Calculated properties

1. C18H10F4N2O5Zn (space group #2): r2SCAN+rVV10 energy above hull 294 meV/atom, cohesive energy 5.27 eV/atom, density 1.96 g/cm³
2. SrTeO3 (strontium tellurite) (space group #62): r2SCAN energy above hull 24 meV/atom, cohesive energy 4.60 eV/atom, density 5.05 g/cm³, formation energy with spin-orbit coupling -2.072 eV/atom; vs expt.: SrTeO3 (phase not stated): density = 4.82 g/cm³
3. PMCA copper zinc tin sulfide: r2SCAN energy above hull 6 meV/atom, cohesive energy 3.61 eV/atom, density 4.60 g/cm³, formation energy with spin-orbit coupling -0.569 eV/atom; vs expt.: Cu2ZnSnS4 (I-4): formation enthalpy = -467.6 kJ/mol; Cu2ZnSnS4 (kesterite, I-4): density = 4.564 g/cm³ (300 K, X-ray)
4. La2Ni (space group #189): r2SCAN energy above hull 44 meV/atom, cohesive energy 4.34 eV/atom, states at Fermi level 1.10 per eV per atom, density 6.91 g/cm³
5. C10H6Br4Cl2CoN2 (space group #117): r2SCAN+rVV10 energy above hull 264 meV/atom, cohesive energy 4.66 eV/atom, density 2.89 g/cm³
6. Li2Cr5(PO4)4 (space group #2): r2SCAN+U energy above hull 63 meV/atom, density 3.35 g/cm³
7. PdPtF6 (space group #148): r2SCAN energy above hull 0.0 meV/atom, cohesive energy 3.41 eV/atom, density 6.58 g/cm³, formation energy with spin-orbit coupling -1.542 eV/atom
8. La3Mg2TaO9 (space group P21/c): r2SCAN energy above hull 0.0 meV/atom, cohesive energy 6.72 eV/atom, density 6.89 g/cm³, formation energy with spin-orbit coupling -3.468 eV/atom
9. RbZnPuSe3 (space group #63): r2SCAN+rVV10 energy above hull 0.0 meV/atom, cohesive energy 3.88 eV/atom, density 6.01 g/cm³, formation energy with spin-orbit coupling -1.478 eV/atom
10. SrMnSi2O6 (space group #15): r2SCAN+U energy above hull 0.0 meV/atom, density 4.04 g/cm³
11. C14H9IN2 (space group #2): r2SCAN+rVV10 energy above hull 298 meV/atom, cohesive energy 5.28 eV/atom, density 1.91 g/cm³, formation energy with spin-orbit coupling 0.102 eV/atom
12. K3Bi2NpS6 (space group C2/m): r2SCAN+rVV10 energy above hull 0.0 meV/atom, cohesive energy 3.89 eV/atom, density 4.96 g/cm³, formation energy with spin-orbit coupling -1.210 eV/atom
13. CsAg2GaF6 (space group #148): r2SCAN energy above hull 47 meV/atom, cohesive energy 3.70 eV/atom, density 5.20 g/cm³
14. C3H6N10O (space group #14): r2SCAN+rVV10 energy above hull 357 meV/atom, cohesive energy 4.34 eV/atom, density 1.72 g/cm³
15. C7H8O2 (space group #14): r2SCAN+rVV10 energy above hull 294 meV/atom, cohesive energy 4.77 eV/atom, density 1.46 g/cm³
16. TaO2 (tantalum dioxide) (space group #88): r2SCAN energy above hull 44 meV/atom, cohesive energy 7.39 eV/atom, density 10.07 g/cm³, formation energy with spin-orbit coupling -2.842 eV/atom; vs expt.: TaO2 (tetragonal, P42/mnm): density = 10 g/cm³ (298 K)
17. TlTbW2O8 (space group #15): r2SCAN (remark: 4f levels left out) energy above hull 0.0 meV/atom, density 8.88 g/cm³, formation energy with spin-orbit coupling -2.564 eV/atom
18. NaCmNb4O12 (space group #139): r2SCAN energy above hull 62 meV/atom, cohesive energy 6.54 eV/atom, density 5.71 g/cm³, net moment 0.00 μB per formula unit, formation energy with spin-orbit coupling -2.938 eV/atom
19. CsAuSiS3 (space group #12): r2SCAN+rVV10 energy above hull 0.0 meV/atom, cohesive energy 4.03 eV/atom, density 4.49 g/cm³, formation energy with spin-orbit coupling -0.919 eV/atom
20. CsTlCl2 (space group #166): r2SCAN+rVV10 energy above hull 47 meV/atom, cohesive energy 3.17 eV/atom, density 4.64 g/cm³, formation energy with spin-orbit coupling -1.685 eV/atom
21. YInSnCl6 (space group P312): r2SCAN+rVV10 energy above hull 63 meV/atom, cohesive energy 3.83 eV/atom, density 3.11 g/cm³, formation energy with spin-orbit coupling -1.783 eV/atom
22. PtC10N2H8Cl2F2 (space group #2): r2SCAN+rVV10 energy above hull 280 meV/atom, cohesive energy 4.92 eV/atom, density 2.68 g/cm³, formation energy with spin-orbit coupling -0.278 eV/atom
23. Sr3MgBr8 (space group #21): r2SCAN+rVV10 energy above hull 84 meV/atom, cohesive energy 3.79 eV/atom, density 3.46 g/cm³
24. Cs4CaCl6 (space group #167): r2SCAN+rVV10 energy above hull 10 meV/atom, cohesive energy 3.69 eV/atom, density 3.28 g/cm³